First-principles data

Q: What does r2SCAN give for tetragonal CuPt₂W (P4/mmm)?
A: The distance between the nearest platinum and copper atoms is 2.67 Å and the distance between the nearest tungsten and platinum atoms is 2.74 Å.

Q: What does r2SCAN give for tetragonal AgLaBa₂F₈ (I4/mmm)?
A: The lowest ω_opt(Γ) (< 0 if imaginary) is 42.59 cm^-1, the average high-frequency dielectric constant is 2.420, the zero-frequency electronic refractive index (directional average) is 1.556 and the birefringence n_∥ − n_⊥ relative to the optic axis is 0.000.

Q: What does r2SCAN+rVV10 give for monoclinic SnMnSe₄ (P2/m) (temperature: 600 K) (remark: metallic, and in good metals electrons carry most of the heat; the lattice part leaves out scattering by electrons, so may be too high)?
A: The phonon thermal conductivity along the a axis is 5.6 W/mK, the lattice thermal conductivity along the b axis is 6.2 W/mK and the lattice thermal conductivity κ_l in the c direction is 1.2 W/mK.

Q: What does rev-vdW-DF2 give for trigonal cesium bismuth bromide (Cs₃Bi₂Br₉) (P3̄m1) (biaxially strained by +1.5% in the (0001) plane)?
A: The mean atomic volume is 39.9 A^3/atom.
When unstrained Cs3Bi2Br9 (P-3m1) is measured, the volume is 38.79 Å³/atom (diffraction).

Task: estimate the r2SCAN+rVV10 result for V(110) bonded to V-ended V₂AlC(0001).
Answer: work of separation W_sep 5.72 J/m^2, work of adhesion W_ad (at most 2γ_metal) 5.72 J/m^2, Young's contact angle 17.2 ° and interlayer distance at the interface 2.18 Å

Q: What does r2SCAN give for tetragonal PdCo₂ (I4/mmm)?
A: The maximum atomic magnetic moment μ_max is 2.06 μB, the μ_0M_s is 1.32 T, the modulus of the electron spin polarization P(E_F) is 65 % and the energy of the lowest non-ferromagnetic order relative to the ferromagnetic state is 32 meV per magnetic atom.

Q: What does r2SCAN+rVV10 give for monoclinic C₃H₇NO₅ (P2₁/c)?
A: The conduction-band effective mass is 3.90 m₀.

Q: What does r2SCAN+rVV10 give for orthorhombic HfY₂CaSe₆ (Pmn2₁)?
A: The modulus of elasticity in shear is 39 GPa and the Young's modulus is 99 GPa.

Task: estimate the r2SCAN result for Na2Ni3Se4 (Fmmm).
Answer: theoretical band gap 0.18 eV

Q: What does r2SCAN+U+rVV10 give for tetragonal WTl₂Cl₆ (I4/mmm)?
A: The average partial charge on thallium by Bader partitioning is 0.80 e, the average partial charge on tungsten by Bader partitioning is 2.13 e and the average partial charge on chlorine by Bader partitioning is -0.62 e.

Task: estimate the HSE06 result for Rb2LiCrBr6 (P-3m1).
Answer: largest absolute integrated magnetization in any Cr atomic sphere 2.92 μB

Q: What does r2SCAN+rVV10 give for monoclinic SnThIn₂Te₄ (P2/m)?
A: The average atomic basin volume of indium from Bader analysis is 29.9 Å3, the average atomic basin volume of thorium from Bader analysis is 24.7 Å3, the average atomic basin volume of tin from Bader analysis is 26.2 Å3 and the average atomic basin volume of tellurium from Bader analysis is 41.9 Å3.